Simulation summary

benitoite-type TlGe3TaO9
functional: DFT (r2SCAN)
remark: signs depend on the cell's orientation
d22: -1.5 pC/N

C12H16Br2O2 (space group P-1, triclinic)
functional: r²SCAN+rVV10
number of 2p electrons per carbon atom in filled states: 2.8
band center ε_2p − E_VBM of occupied C states: -4.52 eV
number of 1s electrons per hydrogen atom in filled states: 0.7
band center ε_1s − E_VBM of occupied H states: -4.58 eV
number of 2p electrons per oxygen atom in filled states: 4.5
band center ε_2p − E_VBM of occupied O states: -3.30 eV

TaP (space group P-62m, hexagonal)
functional: optB86b-vdW
formation energy from the elements: -0.34 eV atom⁻¹

Ba3Sb2O (space group Pbam, orthorhombic), conduction electrons
functional: r²SCAN+SOC
remark: The undoped crystal's own electrons and holes change the coefficient by 10 μV/K or more up to 10¹⁸ per cm³ at 600 K and up to 10¹⁹ at 900 K, and the second set's often at heavier doping and lower temperature too. Those values hang on the gap, and on giving electrons and holes the same relaxation time. r2SCAN usually makes a gap too narrow. HSE06 gives these bands a gap of 0.90 eV
Seebeck coefficient S at T = 300 K and doping concentration 1e+18 cm⁻³: -564 μV/K
Seebeck coefficient S at T = 300 K and doping concentration 1e+19 cm⁻³: -366 μV/K
Seebeck coefficient S at T = 300 K and doping concentration 1e+20 cm⁻³: -175 μV/K
Seebeck coefficient S at T = 300 K and doping concentration 1e+21 cm⁻³: -54 μV/K

La3AgSnSe7 (space group P6_3, hexagonal)
functional: r²SCAN+rVV10
volume per atom: 26.5 Å³ per atom

Ba2BiSbO6 (space group R-3), (10-11) surface, ending in half a plane of Bi over O
functional: DFT (r2SCAN)
surface energy γ: 0.78 J m⁻²

CuGa5S8 (space group C2, monoclinic)
functional: DFT (r2SCAN)
energy above the hull (EAH): 0.0 meV per atom
cohesive energy per atom: 3.77 eV atom⁻¹
mass per unit volume: 3.84 g/cm^3

CuCd2GaSe4 (space group I-42m, tetragonal), (110) facet
functional: r²SCAN+rVV10
surface energy γ: 0.51 J m⁻²

Sr5Te4Se (space group I4/mmm)
functional: r²SCAN shifted to the HSE06 gap+SOC
calculated offset of the absorption onset above the band gap: 0.72 eV
E_onset (direct absorption, α = 10/μm): 3.35 eV
direct absorption coefficient at 589 nm: 0.00 per μm
ideal solar cell efficiency η (thickness L = 0.5 μm, direct absorption): 4.8 %

Ag2Cr2RhS6 (space group C2/m, monoclinic)
functional: DFT (r2SCAN)
phonon free energy at 50 K: 40 meV per atom
phonon free energy at 100 K: 37 meV per atom
phonon free energy at 200 K: 20 meV per atom
phonon free energy at 298 K: -6 meV per atom
phonon free energy at 600 K: -128 meV per atom
phonon free energy at 1000 K: -348 meV per atom

Mg6CoTe2 (space group P-62m, hexagonal)
functional: DFT (r2SCAN)
energy above the hull (EAH): 164 meV per atom
cohesive energy per atom: 2.48 eV atom⁻¹
mass per unit volume: 3.81 g/cm^3

Mg2ZnN2 (space group I4/mmm), -1% uniaxial strain along [100]
functional: DFT (PBEsol)
lowest ω_opt(Γ) (< 0 if imaginary): 161.2 cm-1
mean κ_lat (T = 300 K): 17.41 W m-1 K-1
lattice thermal conductivity perpendicular to the c axis at 300 K: 16.39 W m-1 K-1
lattice contribution to the c-axis thermal conductivity at 300 K: 19.45 W m-1 K-1
direction-averaged lattice contribution to the thermal conductivity at 300 K with every element isotopically pure: 18.64 W m-1 K-1

RhGe (space group Pnma, orthorhombic)
functional: DFT (r2SCAN)
volume per atom: 15.1 Å³ per atom
measured: volume = 15.01 Å³/atom (diffraction)

1T-SnSe2, +1.5% uniaxial strain along [11-20]
functional: TASK
calculated E_gap: 1.20 eV
measured: unstrained SnSe2 (P-3m1): band gap = 1.2 eV (300 K, optical absorption)

MnCO3 (space group P2/c, monoclinic)
functional: r²SCAN+U
per-axis rms displacement of Mn atoms from equilibrium at 298 K: 0.088 Å
per-axis rms displacement of C atoms from equilibrium at 298 K: 0.082 Å
per-axis rms displacement of O atoms from equilibrium at 298 K: 0.105 Å

BeMnSi2O6 (space group C2/c, monoclinic)
functional: r²SCAN+U
abs(CQ) for Mn: 53.9 MHz
highest pure quadrupole resonance frequency of manganese: 15.6 MHz
silicon electric field gradient (Vzz): -2.24 ×10²¹ V/m²
EFG asymmetry parameter η at the Si site: 0.60

monolayer WSi2N4 contacted by Ti2CCl2
functional: r²SCAN+rVV10
unrelaxed work of adhesion: 0.286 J m⁻²
out-of-plane spacing between the 2D layer and the electrode: 3.29 Å
contact work function: 4.87 eV
vacuum level shift on adding the 2D layer: -0.0168 eV

HfSnS2Se2 (space group Cm, monoclinic), -1.5% uniaxial strain along [001]
functional: r²SCAN+D3(BJ)
remark: doubtful: the gap is so narrow that the bands may be crossed or inverted
calculated smallest direct gap: 0.665 eV

Ta6PtIn (space group Pm-3, cubic)
functional: DFT (r2SCAN)
imaginary dielectric function ε2 (interband only) at 3 eV: 18
imaginary dielectric function ε2 (interband only) at 5 eV: 12

L12 Mg3In (space group Pm-3m)
functional: DFT (r2SCAN)
ħω_p (intraband, unscreened): 7.81 eV
energy of the lowest-lying plasmon: 11.53 eV
plasmonic figure of merit −ε′/ε″ at 633 nm: 1.8
αs (opaque sample): 16 %
visible light transmittance of a 10 nm film: 19 %
average interband ε₂ between 800 and 2500 nm: 42

Sb/Si(111) Schottky junction
functional: r²SCAN with HSE06 band edges
Schottky barrier Φn: 0.35 eV
Schottky barrier Φp: 0.77 eV
measured: Sb on Si: Schottky barrier for electrons = 0.3 eV (100 to 200 K, n-type, polycrystalline contact, (111) and (100) faces, C-V), Schottky barrier for holes = 0.6 eV (single crystal, (111) face, p-type Si, Sb thickness in monolayer regime, synchrotron core-level spectroscopy)

Fe3Ir5 (space group Cmmm, orthorhombic)
functional: DFT (r2SCAN)
plasma frequency: 3.20 eV
root-mean-square Fermi velocity: 2.51 ×10⁵ m/s
ρ0 × λ: 13.9 ×10⁻¹⁶ Ω m²
lowest Drude plasma frequency: 3.08 eV
maximum plasma energy ħω_p: 3.35 eV
ρλ along the most favorable axis: 13.3 ×10⁻¹⁶ Ω m²

Cu2CdSnS4(001) (I-42m) with a NiGe(001) (Pnma) overlayer
functional: r²SCAN+rVV10
shortest nearest-neighbour distance across the interface: 2.23 Å
interface dipole potential: -0.155 eV

K4Os2OCl10 (space group I4/mmm)
functional: hybrid DFT (HSE06)
calculated direct band gap: 1.72 eV
calculated SOC-corrected band gap: 1.19 eV
calculated lowest direct energy gap with spin–orbit effects: 1.21 eV